When Sr₅Ag₂Au (space group I4/mcm) is calculated with r2SCAN, the main component V_zz of the EFG tensor at Ag is -4.87 ×10²¹ V/m² and the asymmetry parameter of the electric field gradient at Ag is 0.16.
When free holes in BaSbSe₂F (space group P1̄) is calculated with r2SCAN + SOC (remark: The undoped crystal's own electrons and holes change the coefficient by 10 μV/K or more up to 10¹⁸ per cm³ at 900 K, and the second set's often at heavier doping and lower temperature too. Those values hang on the gap, and on giving electrons and holes the same relaxation time. r2SCAN usually makes a gap too narrow. HSE06 gives these bands a gap of 1.77 eV), the Seebeck coefficient S at T = 900 K and doping concentration 1e+18 cm⁻³ is 694 μV K⁻¹, the Seebeck coefficient S at T = 900 K and doping concentration 1e+19 cm⁻³ is 571 μV K⁻¹, the Seebeck coefficient S at T = 900 K and doping concentration 1e+20 cm⁻³ is 373 μV K⁻¹ and the Seebeck coefficient S at T = 900 K and doping concentration 1e+21 cm⁻³ is 172 μV K⁻¹.
When the (010) surface of La2Ir3Ge5 (space group Ibam) (ending in Ge over Ir) is calculated with r2SCAN, the Δz of surface Ge (positive away from the slab center) is -0.32 Å.
When C2/m CuAl(11-2) on P42/mnm FeGa3(101) is calculated with r2SCAN+rVV10 with HSE06 band edges (remark: this method failed a lab check: a barrier's change between two metals on one substrate), the Φ_Bn is 0.52 eV and the Φ_Bp is 0.40 eV.
We ran r2SCAN+rVV10 on NaInThCl₆ (space group P3̄1c) and found that its mean Bader atomic volume of sodium is 9.1 Å3, its mean Bader atomic volume of indium is 31.4 Å3, its mean Bader atomic volume of thorium is 20.2 Å3 and its mean Bader atomic volume of chlorine is 36.2 Å3.
When free holes in LiYW₂O₈ (space group P2/c) is calculated with r2SCAN + SOC, the Seebeck coefficient S at T = 300 K and doping concentration 1e+18 cm⁻³ is 666 μV K⁻¹, the Seebeck coefficient S at T = 300 K and doping concentration 1e+19 cm⁻³ is 468 μV K⁻¹, the Seebeck coefficient S at T = 300 K and doping concentration 1e+20 cm⁻³ is 274 μV K⁻¹ and the Seebeck coefficient S at T = 300 K and doping concentration 1e+21 cm⁻³ is 108 μV K⁻¹.
When In12P10S3 (space group Cc) is calculated with AMSET (on r2SCAN's bands), the μ_n in the cell is 854.7 cm² V⁻¹ s⁻¹ and the hole mobility in the cell is 31.5 cm² V⁻¹ s⁻¹.
We ran r2SCAN on barylite-2O BaBe₂Si₂O₇ and found that its energy above the convex hull is 0.0 meV atom⁻¹, its atomisation energy per atom is 6.39 eV atom⁻¹ and its density is 4.01 g/cm3. Experimentally, BaBe2Si2O7 (barylite) has a density of 4 g/cm³.
We ran r2SCAN+rVV10 on the (010) face of Ag₂FeSnSe₄ (space group Pmn2₁) (top layer 2 Se, then 2 Ag) and found that its Δz of surface Se (positive away from the slab center) is 0.15 Å.
We ran r2SCAN+U on Ba₅V₅O₁₄ (space group P1) and found that its net magnetization is 0.24 T and its electron spin polarisation at ε_F is 100 %.
When Ti₇Zn₃ (space group C2/m) is calculated with r2SCAN, the elastic constant C44 is 71.2 GPa, the elastic constant C55 is 32.0 GPa, the elastic constant C66 is 73.7 GPa, the elastic constant C15 is 23.8 GPa, the elastic constant C25 is -7.3 GPa and the elastic constant C35 is -16.0 GPa.
We ran r2SCAN on Y4NS3 (space group I4/mmm) and found that its mean Bader charge on yttrium atoms is 1.76 e, its mean Bader charge on nitrogen atoms is -2.03 e and its mean Bader charge on sulfur atoms is -1.67 e.
When Mg₂InSbN₄ (space group Pc) is calculated with HSE06, the calculated lowest direct bandgap is 2.34 eV.
When electrons in LiCaGaN2 (space group P21/c) is calculated with r2SCAN + SOC, the max. power factor/τ (T = 300 K) is 11 ×10¹⁰ W/(m K² s), the max. power factor/τ (T = 600 K) is 34 ×10¹⁰ W/(m K² s) and the max. power factor/τ (T = 900 K) is 57 ×10¹⁰ W/(m K² s).
We ran r2SCAN on Ti5SiB2 (space group I4/mcm) and found that its Ti 3d orbital occupancy per atom is 2.9, its occupied Ti 3d band centre relative to E_F is -1.71 eV, its Si 3p orbital occupancy per atom is 3.3, its occupied Si 3p band centre relative to E_F is -2.99 eV, its B 2p orbital occupancy per atom is 2.8 and its occupied B 2p band centre relative to E_F is -2.87 eV.
When Bi₂Se₃ (space group C2/m) is calculated with GW (G₀W₀@r2SCAN), the calculated bandgap is 0.90 eV. Experimentally, Bi2Se3 (trigonal layered, R-3m) has a band gap of 0.2 eV (optical measurement).